DFT results

NH4SnI3 (space group Pnma, no. 62); r2SCAN+rVV10; calculated Eg: 2.2 eV
Mg4GaSn (space group C2/m, no. 12); DFT (r2SCAN); electric field gradient Vzz at Ga: 4.88 ×10²¹ V/m²; ηQ(Ga): 0.47; size of the Ga NMR quadrupolar coupling CQ: 20.2 MHz; highest NQR transition frequency for Ga: 10.5 MHz; electric field gradient Vzz at Sn: -9.02 ×10²¹ V/m²; ηQ(Sn): 0.50
CrOs3 (space group Pmmn); hybrid DFT (HSE06); volume per atom: 13 Å³/atom
CaIn4Pb5 (space group Cmmm, no. 65), (010) slab; DFT (r2SCAN); work function Φ: 3.8 eV
Mn5Sc2S8 (space group I-4m2, no. 119), (112) slab; DFT (r2SCAN); surface energy per unit area: 0.6 J/m2
CrFe2Ir9 (space group P4/mmm, no. 123); DFT (r2SCAN); formation energy per atom: -0.1 eV/atom
LaVO3 (space group Imma); r2SCAN+U; average electron effective mass: 3.30 m_0
Cu2ZnSiTe3S (space group Cm), V on Si's site; the study of a defect (r2SCAN, along one configuration coordinate); defect luminescence FWHM at 300 K: 0.16 eV
LaGaAl2 (space group Ama2); DFT (r2SCAN); interband imaginary permittivity ε″ at 3 eV: 14; interband imaginary permittivity ε″ at 5 eV: 9.8
Zr2WC3 (space group C2/m, no. 12), isolated Cu impurity; DFT (r2SCAN); solution energy of Cu relative to its pure element: 2.23 eV; solution energy of Cu at the solubility limit: 2.23 eV; volume change per Cu solute atom: 9.3 Å3; ΔH_sol(saturation) − ΔH_sol(elemental reference): 0.00 eV
Ca3PdAg8 (space group R3m, no. 160); DFT (r2SCAN); worst-axis ρ0λ: 17.6 ×10⁻¹⁶ Ω m²
Fe2P (space group P-62m, no. 189); AM05; incompressibility: 239 GPa; vs experimental value: bulk modulus = 165 GPa (powder)